First-principles data

| Compound | Space group | Method | Volume [Å³/atom] | experiment |
|---|---|---|---|---|
| L12 Fe3Pt | Pm-3m, No. 221 | GGA-PBE | 13 | volume = 12.97 Å³/atom (diffraction) |
| As3PTeS4 | P-1, No. 2 | r²SCAN+D4 | 27 | - |
| rhombohedral perovskite cesium germanium bromide | - | GGA-PBE | 39 | - |
| tungsten oxytribromide | P-1, No. 2 | r²SCAN+rVV10 | 25 | - |
| Pt2CuAl | P3m1 | r²SCAN | 14 | - |
| NaNbN2 | R-3m, No. 166 | r²SCAN | 12 | - |
| MnPdBe2 | Fm-3m, No. 225 | r²SCAN | 11 | - |
| ThPd2 | I4/mmm, No. 139 | GGA-PBE | 21 | - |
| CaPd5 | P6/mmm, No. 191 | WC | 18 | volume = 16.15 Å³/atom (diffraction) |
| Sr3OI3Cl | P-1, No. 2 | r²SCAN+rVV10 | 34 | - |
| Na | C2/m | r²SCAN | 38 | Na (Im-3m): volume = 37.98 Å³/atom (78 K, diffraction) |
| NbFeP | Pnma, No. 62 | r²SCAN | 13 | - |